First-principles data

compound; space group; case; functional; remark; result; experimental value
Ge5SSe2Te2; R-3m; at 2 GPa; SOGGA11; -; cell volume per atom 21.3 Å³ per atom; -
MnScF7; P2_1, no. 4; -; r²SCAN+U shifted to the HSE06 gap; -; "refractive index extrapolated to infinite wavelength 1.65; ε_∞ 2.72; real refractive index (589 nm) 1.68; zero-frequency electronic birefringence Δn(0) 0.066; optical birefringence at 589 nm 0.072; constringence 36"; -
BN(100) (F-43m)/BiVO4(010) (C2/c) stack; -; -; r²SCAN+rVV10; -; "work of separation 3.93 J/m2; shortest interatomic distance across the interface 1.47 Å; interface dipole barrier 2.49 eV"; -
CdSb2; I4_122, no. 98; positive charge carriers (holes); r²SCAN + SOC; The undoped crystal's own electrons and holes change the coefficient by 10 μV/K or more up to 10¹⁸ per cm³ at 300 K, up to 10¹⁹ at 600 K and up to 10²⁰ at 900 K, and the second set's often at heavier doping and lower temperature too. Those values, of which some even have their sign reversed, hang on the gap, and on giving electrons and holes the same relaxation time. r2SCAN usually makes a gap too narrow. HSE06 gives these bands a gap of 0.34 eV; "Seebeck coefficient (1e+18 cm⁻³ doping, 300 K) 296 μV/K; Seebeck coefficient (1e+19 cm⁻³ doping, 300 K) 231 μV/K; Seebeck coefficient (1e+20 cm⁻³ doping, 300 K) 176 μV/K; Seebeck coefficient (1e+21 cm⁻³ doping, 300 K) 70 μV/K"; -
Mg3CrPt12; P4/mmm, no. 123; -; r2SCAN meta-GGA; -; cell volume per atom 15.1 Å³ per atom; -
HfTi3O8; P-1, no. 2; 4f7/2 core orbital of hafnium; HSE06 hybrid DFT; -; binding energy relative to the valence band maximum 13.26 eV; -
I4/m Ti5Te4(110) on R-3c AlF3(11-20); -; -; r²SCAN+rVV10; -; "shortest interatomic distance across the interface 2.21 Å; interface dipole barrier -0.29 eV"; -
LaInO3(001) (Pnma)/CuInSe2(110) (I-42d) stack, lattice match 2; -; -; r²SCAN+rVV10; -; "work of separation 1.18 J/m2; shortest interatomic distance across the interface 1.94 Å; interface dipole barrier -0.695 eV"; -
TiNiCuIn; F-43m, no. 216; -; r2SCAN meta-GGA; -; "G-modulus 52.3 GPa; elastic modulus 141 GPa; Poisson's ratio (μ) 0.34; density 8.23 g/cm^3; K 150 GPa; A^U 1.7"; -
MnBO3; P-1, no. 2; -; r²SCAN+U; -; "ratio of bulk to shear moduli (K/G) 2.04; P-wave velocity V_P 8.10 km s⁻¹; speed of sound (transverse waves) 4.41 km s⁻¹; v_m 4.92 km s⁻¹; Debye temperature (Θ_D) 701 K; lower limit of lattice thermal conductivity 2.2 W/(m K)"; -
Cu3SbSe4; Fmm2, no. 42; -; DFT (PBEsol); -; cell volume per atom 22.2 Å³ per atom; Cu3SbSe4 (I-42m): volume 22.59 Å³/atom (diffraction)
calcite-type ScBO3; -; -; r2SCAN meta-GGA; -; average electron effective mass 1.60 mₑ; -
Pb3O4; Pbam; +1% biaxial strain in the (001) plane, other dimensions held; HSE12s; -; calculated bandgap energy 2.11 eV; unstrained Pb3O4 (red lead, P42/mbc): band gap 2.14 eV
Ni2CoSbO6; P1, no. 1; -; HSE06 hybrid DFT; -; "largest sphere-integrated Co moment magnitude 3.04 μ_B; largest sphere-integrated Ni moment magnitude 1.71 μ_B; largest sphere-integrated O moment magnitude 0.20 μ_B"; -
ScNbO4; P-4m2, no. 115; -; DD-RSH-CAM; -; calculated minimum direct band gap 4.122 eV; ScNbO4 (monoclinic wolframite-type, P2/c): band gap 4.8 eV (powder, UV-vis diffuse reflectance)
K2TeI2Br2; Pmmn, no. 59; -; r2SCAN meta-GGA; -; E_form -1.26 eV per atom; -
Tl5MnBr8; C2, no. 5; -; r²SCAN+U+rVV10; -; absolute local spin moment on Mn including SOC 4.50 μ_B; -
Nb6GaGe; Pm-3, no. 200; -; MS2; doubtful: it includes the strain energy of another functional's geometry; mixing energy relative to Nb3Ge and Nb3Ga in the Pm-3n structure -0.167 meV per atom; -
Ba3In2Sn9; Immm; -; r2SCAN meta-GGA; -; "wavelength of the dip in R(λ) 460 nm; R_min at the reflectivity dip 60 %"; -
Zr4SiC3; P6_3/mmc, no. 194; -; r²SCAN, with independent particles; -; "imaginary refractive index k of the film at 365 nm 2.18; optical constant n of the film at a wavelength of 365 nm 2.65"; -
USeCl; P-1, no. 2; -; r²SCAN+rVV10; -; cell volume per atom 28.7 Å³ per atom; -
La6As2PTe3; C2/m, no. 12; -; r²SCAN+rVV10; -; "mean La Bader volume 23.7 Å^3; mean As Bader volume 35.6 Å^3; mean P Bader volume 33.5 Å^3; mean Te Bader volume 42.4 Å^3"; -
CF5NS2; P-1, no. 2; at 4.5 gigapascals; HSE06+D3; -; "distance from F to its farthest first-shell neighbor 1.581 Å; relative volume change -20.68 %"; -
La2AuAg3; Pmm2; -; PET-OMat-S (machine-learned potential); without LO-TO splitting; highest optical phonon frequency at Γ 156 1/cm; -